Calculated properties

DFT-r2SCAN run on Pu3As2N2 (C2/m) finished: distance to the convex hull = 9 meV/atom, cohesive energy = 4.92 eV/atom, N(E_F) = 0.52 per eV per atom, bare electronic specific heat coefficient γ = 8.54 mJ/(mol K²), ρ = 10.93 g/cm³, SOC-corrected formation energy = -1.397 eV/atom
DFT-r2SCAN run on VFeCoIr (Pmmm) finished: distance to the convex hull = 165 meV/atom, cohesive energy = 5.54 eV/atom, N(E_F) = 0.73 per eV per atom, bare electronic specific heat coefficient γ = 6.88 mJ/(mol K²), ρ = 11.89 g/cm³, SOC-corrected formation energy = -0.246 eV/atom
r2SCAN+U+rVV10 run on AgMn5I12 (C2/m) finished: distance to the convex hull = 14 meV/atom, N(E_F) = 0.31 per eV per atom, bare electronic specific heat coefficient γ = 13.0 mJ/(mol K²), ρ = 5.21 g/cm³, SOC-corrected formation energy = -0.708 eV/atom
r2SCAN+rVV10 run on Ba5Bi2AsO (Cmc2_1) finished: distance to the convex hull = 93 meV/atom, cohesive energy = 4.00 eV/atom, N(E_F) = 0.25 per eV per atom, bare electronic specific heat coefficient γ = 5.22 mJ/(mol K²), ρ = 5.59 g/cm³, SOC-corrected formation energy = -1.558 eV/atom
DFT-r2SCAN run on Pd2PtSi (Fmmm) finished: distance to the convex hull = 78 meV/atom, cohesive energy = 5.17 eV/atom, N(E_F) = 0.19 per eV per atom, bare electronic specific heat coefficient γ = 1.76 mJ/(mol K²), ρ = 12.51 g/cm³, SOC-corrected formation energy = -0.515 eV/atom
DFT-r2SCAN run on NiAs-type CrSb (P6_3/mmc) finished: distance to the convex hull = 0.0 meV/atom, cohesive energy = 3.16 eV/atom, N(E_F) = 0.41 per eV per atom, bare electronic specific heat coefficient γ = 1.92 mJ/(mol K²), ρ = 6.91 g/cm³, SOC-corrected formation energy = -0.147 eV/atom [measured: Sommerfeld coefficient = 4 mJ/(mol K²) (from 0.45 to 20 K, from the heat capacity, on a single crystal), density = 7.11 g/cm³, formation enthalpy = -6 kJ/mol (at 298 K, by direct synthesis calorimetry)]
r2SCAN+rVV10 run on Er6MnTe2 (P-62m) finished: distance to the convex hull = 0.0 meV/atom, N(E_F) = 0.52 per eV per atom, bare electronic specific heat coefficient γ = 10.98 mJ/(mol K²), ρ = 9.34 g/cm³, total magnetic moment μ_tot excluding 4f electrons = 0.92 μB per formula unit, SOC-corrected formation energy = -0.719 eV/atom
DFT-r2SCAN run on Ba6Sr23 (Fm-3m) finished: distance to the convex hull = 65 meV/atom, cohesive energy = 1.79 eV/atom, N(E_F) = 1.06 per eV per atom, bare electronic specific heat coefficient γ = 72.5 mJ/(mol K²), ρ = 2.61 g/cm³
DFT-r2SCAN run on Zr2Mn2C3 (C2/m) finished: distance to the convex hull = 156 meV/atom, cohesive energy = 6.26 eV/atom, N(E_F) = 0.31 per eV per atom, bare electronic specific heat coefficient γ = 5.18 mJ/(mol K²), ρ = 6.48 g/cm³
DFT-r2SCAN run on U3Si (Pm-3m) finished: distance to the convex hull = 41 meV/atom, cohesive energy = 5.48 eV/atom, N(E_F) = 1.68 per eV per atom, bare electronic specific heat coefficient γ = 15.84 mJ/(mol K²), ρ = 16.11 g/cm³, SOC-corrected formation energy = -0.229 eV/atom [measured: U3Si (I4/mcm): formation enthalpy = -22 kcal/mol (298 K); U3Si (body-centered tetragonal, I4/mcm): density = 15.58 g/cm³ (X-ray diffraction)]
DFT-r2SCAN run on La2CuAg (Amm2) finished: distance to the convex hull = 33 meV/atom, cohesive energy = 3.84 eV/atom, N(E_F) = 0.84 per eV per atom, bare electronic specific heat coefficient γ = 7.88 mJ/(mol K²), ρ = 6.90 g/cm³
DFT-r2SCAN run on CoSbSe (P2/m) finished: distance to the convex hull = 122 meV/atom, cohesive energy = 3.44 eV/atom, N(E_F) = 0.44 per eV per atom, bare electronic specific heat coefficient γ = 3.09 mJ/(mol K²), ρ = 7.62 g/cm³, SOC-corrected formation energy = -0.177 eV/atom [measured: CoSbSe (marcasite type, Pnnm): density = 7.68 g/cm³ (298 K, X-ray density)]
DFT-r2SCAN run on BaZr3N4 (P63/mmc) finished: distance to the convex hull = 62 meV/atom, cohesive energy = 6.46 eV/atom, N(E_F) = 0.24 per eV per atom, bare electronic specific heat coefficient γ = 4.56 mJ/(mol K²), ρ = 7.01 g/cm³
DFT-r2SCAN run on Sc8Ni2In (C2/m) finished: distance to the convex hull = 92 meV/atom, cohesive energy = 4.23 eV/atom, N(E_F) = 0.84 per eV per atom, bare electronic specific heat coefficient γ = 21.9 mJ/(mol K²), ρ = 4.12 g/cm³
r2SCAN+rVV10 run on Ta7Se12 (C2/m) finished: distance to the convex hull = 0.0 meV/atom, cohesive energy = 5.69 eV/atom, N(E_F) = 0.38 per eV per atom, bare electronic specific heat coefficient γ = 17.1 mJ/(mol K²), ρ = 9.18 g/cm³, SOC-corrected formation energy = -0.913 eV/atom
DFT-r2SCAN run on Zr2Ni3Si (P63/mmc) finished: distance to the convex hull = 52 meV/atom, cohesive energy = 5.64 eV/atom, N(E_F) = 0.77 per eV per atom, bare electronic specific heat coefficient γ = 10.86 mJ/(mol K²), ρ = 7.65 g/cm³
DFT-r2SCAN run on Ba2AgSn (Fm-3m) finished: distance to the convex hull = 101 meV/atom, cohesive energy = 3.06 eV/atom, N(E_F) = 0.88 per eV per atom, bare electronic specific heat coefficient γ = 8.32 mJ/(mol K²), ρ = 5.71 g/cm³, SOC-corrected formation energy = -0.511 eV/atom
DFT-r2SCAN run on CuTiS3 (Pnma) finished: distance to the convex hull = 73 meV/atom, cohesive energy = 4.43 eV/atom, N(E_F) = 0.54 per eV per atom, bare electronic specific heat coefficient γ = 6.35 mJ/(mol K²), ρ = 3.60 g/cm³
DFT-r2SCAN run on YMg2Pt3 (P4/mmm) finished: distance to the convex hull = 69 meV/atom, cohesive energy = 5.09 eV/atom, N(E_F) = 0.28 per eV per atom, bare electronic specific heat coefficient γ = 3.90 mJ/(mol K²), ρ = 11.39 g/cm³, SOC-corrected formation energy = -0.950 eV/atom
DFT-r2SCAN run on Ba2CaPd4Ge3 (P-4m2) finished: distance to the convex hull = 108 meV/atom, cohesive energy = 4.12 eV/atom, N(E_F) = 0.53 per eV per atom, bare electronic specific heat coefficient γ = 12.6 mJ/(mol K²), ρ = 7.16 g/cm³
DFT-r2SCAN run on La4Ir2Sn (Cmcm) finished: distance to the convex hull = 43 meV/atom, cohesive energy = 5.54 eV/atom, N(E_F) = 0.75 per eV per atom, bare electronic specific heat coefficient γ = 12.39 mJ/(mol K²), ρ = 8.22 g/cm³, SOC-corrected formation energy = -0.766 eV/atom
DFT-r2SCAN run on skutterudite RhAs3 finished: distance to the convex hull = 0.0 meV/atom, cohesive energy = 4.01 eV/atom, N(E_F) = 0.007 per eV per atom, bare electronic specific heat coefficient γ = 0.064 mJ/(mol K²), ρ = 7.09 g/cm³ [measured: density = 7.21 g/cm³ (skutterudite, 298 K, X-ray density)]
DFT-r2SCAN run on La2C2O (C2/c) finished: distance to the convex hull = 63 meV/atom, cohesive energy = 6.56 eV/atom, N(E_F) = 0.30 per eV per atom, bare electronic specific heat coefficient γ = 3.60 mJ/(mol K²), ρ = 5.53 g/cm³
DFT-r2SCAN run on Sr2Ga5Al3 (Ibam) finished: distance to the convex hull = 26 meV/atom, cohesive energy = 3.27 eV/atom, N(E_F) = 0.21 per eV per atom, bare electronic specific heat coefficient γ = 4.9 mJ/(mol K²), ρ = 4.72 g/cm³